Simulation summary

| Compound | Space group | Case | Theory | Result | measured |
|---|---|---|---|---|---|
| ZrO2 | Pnma | temperature: 300 | self-consistent phonons (a learned potential corrected by PBEsol, on DFT's structure as the potential relaxed it when warm) | lowest static phonon frequency in the superlattice at 300 K (SCPH, PBEsol-corrected potential) 37 cm⁻¹; static SCPH frequency of the lowest cell-doubling mode at 300 K with a PBEsol-corrected potential 37 cm⁻¹; static SCPH frequency of the lowest Γ-point optical mode at 300 K with a PBEsol-corrected potential 57 cm⁻¹; anharmonicity score σ^A at T = 300 K from SCPH using an ML potential corrected to PBEsol 0.20; atomic volume at 300 K from SCPH with a PBEsol-corrected machine-learning potential 11.76 Å³ per atom; vibrational free energy at 300 K (SCPH, PBEsol-corrected ML potential) 47.9 meV/atom | ZrO2 (P21/c): volume = 11.88 Å³/atom (diffraction) |
| MgNaAs | P4/nmm, #129 | temperature: 300 | self-consistent phonons (a learned potential corrected by PBEsol, on DFT's structure as the potential relaxed it when warm) | lowest static phonon frequency in the superlattice at 300 K (SCPH, PBEsol-corrected potential) 37 cm⁻¹; static SCPH frequency of the lowest cell-doubling mode at 300 K with a PBEsol-corrected potential 37 cm⁻¹; static SCPH frequency of the lowest Γ-point optical mode at 300 K with a PBEsol-corrected potential 81 cm⁻¹; static frequency ω of the lowest-lying q = 0 optical phonon (if a polar mode) at T = 300 K by SCPH on a PBEsol-corrected potential 81 cm⁻¹; anharmonicity score σ^A at T = 300 K from SCPH using an ML potential corrected to PBEsol 0.25; atomic volume at 300 K from SCPH with a PBEsol-corrected machine-learning potential 23.26 Å³ per atom | volume = 23.18 Å³/atom (diffraction) |